{"compound": "YCuZn2O4 (yttrium copper zinc oxide)", "space_group": "No. 164", "method": "r2SCAN", "mean atomic volume [Å³ per atom]": 13.4}
{"compound": "LaRhGa2 intermetallic", "space_group": "No. 65", "method": "Meep, on r2SCAN", "image contrast of the mask's dense lines [%]": 93.9, "mask-induced best-focus difference between two pitches [nm]": 7.9}
{"compound": "Sr6CdSn(BO3)6", "space_group": "No. 148", "system": "evaluated at temperature T = 600 K", "method": "r2SCAN", "50% thermal conductivity accumulation frequency at 100 nm grain size [cm^-1]": 51, "90% thermal conductivity accumulation frequency at 100 nm grain size [cm^-1]": 141}
{"compound": "NiO", "space_group": "Fm-3m", "measured": "shear modulus 90.77 GPa (single crystal, 298 K), Young's modulus 231.9 GPa (single crystal, 298 K), C11 334 GPa (read from graph), C12 125 GPa (NaCl-type, 296 K)", "method": "r2SCAN", "shear modulus (isotropic average) [GPa]": 102, "isotropic modulus of elasticity E [GPa]": 264, "c11 [GPa]": 405, "c12 [GPa]": 127, "c13 [GPa]": 127, "c33 [GPa]": 405}
{"compound": "GdScCu4 intermetallic", "space_group": "No. 58", "method": "SevenNet-l3i5 (machine-learned potential)", "transverse sound velocity v_t of the polycrystalline aggregate [km/s]": 1.565, "elastic-constant Debye temperature T_D [K]": 205.4}
{"compound": "BiTe", "space_group": "P-3m1", "method": "r2SCAN+rVV10", "L* value": 87, "CIE a*": -1, "b* (CIELAB color)": -4, "chroma in the CIE L*a*b* colour space": 4}
{"compound": "ZnTl3AsSe4", "space_group": "No. 1", "system": "-0.5% (001) biaxial strain", "method": "HSE06", "longest center-to-vertex distance in the Tl coordination polyhedron [Å]": 2.719, "perpendicular strain ε_⊥ along the (001) normal [%]": 0.317}
{"compound": "CsBiCuBr6 (cesium bismuth copper bromide)", "space_group": "No. 1", "method": "r2SCAN+U+rVV10", "occupied Cu 3d band center relative to the valence band maximum [eV]": -3.45, "per-atom electron population of the occupied Br(4p) states": 5.4, "occupied Br 4p band center relative to the valence band maximum [eV]": -1.69}
{"compound": "pyrite-type MnS2", "method": "HSE06", "shear modulus (isotropic average) [GPa]": 36.7, "isotropic modulus of elasticity E [GPa]": 92.8, "isotropic transverse contraction ratio": 0.266, "c11 [GPa]": 118, "c12 [GPa]": 40.2, "c13 [GPa]": 40.2}
{"compound": "Mg2Pd6Au intermetallic", "space_group": "No. 136", "method": "r2SCAN", "orbital-resolved DOS at E_F for Pd 4d (eV⁻¹ per Pd atom)": 0.50, "orbital-resolved DOS at E_F for Au 5d (eV⁻¹ per Au atom)": 0.078}
{"compound": "Zr2FeHg intermetallic", "space_group": "No. 123", "method": "HSE06", "remark": "doubtful: it relaxed to a cell whose proportions differ from the given one's by over 8%", "net spin moment [Bohr magnetons per atom]": 0.21}
{"compound": "NaAgCu2F8 (sodium silver copper fluoride)", "space_group": "No. 82", "method": "r2SCAN shifted to the HSE06 gap", "ordinary refractive index at 589 nm": 0.88, "refractive index for 589 nm light polarised parallel to the c-axis": 1.37}
{"compound": "LiLa2NbO6 (lithium lanthanum niobium oxide)", "space_group": "No. 14", "method": "r2SCAN+U", "relative weight of four-phonon processes in the scattering of heat-conducting phonons at room temperature (r2SCAN+U Boltzmann transport) [%]": 8.0, "Δκ_lat/κ_lat on full isotopic enrichment of every element (r2SCAN+U, 300 K) [%]": 0.11}
{"compound": "Cs2AgF4 (cesium silver fluoride)", "space_group": "No. 64", "measured": "saturation moment per atom 0.1286 μB (saturation magnetization)", "method": "r2SCAN with spin–orbit coupling", "spin part of the magnetisation [T]": 0.08}
{"compound": "LaAuZn11 intermetallic", "space_group": "No. 12", "method": "r2SCAN", "imaginary part of the interband dielectric function at 0.5 eV": 103, "imaginary part of the interband dielectric function at 0.75 eV": 67, "imaginary part of the interband dielectric function at 1 eV": 45, "imaginary part of the interband dielectric function at 1.25 eV": 41, "imaginary part of the interband dielectric function at 1.5 eV": 36, "imaginary part of the interband dielectric function at 2 eV": 32}
{"compound": "NaLi2TiF8 (sodium lithium titanium fluoride)", "space_group": "No. 10", "method": "r2SCAN", "per-atom electron population of the occupied Ti(3d) states": 1.7, "occupied Ti 3d band center relative to the valence band maximum [eV]": -2.88, "per-atom electron population of the occupied F(2p) states": 5.6, "occupied F 2p band center relative to the valence band maximum [eV]": -1.56}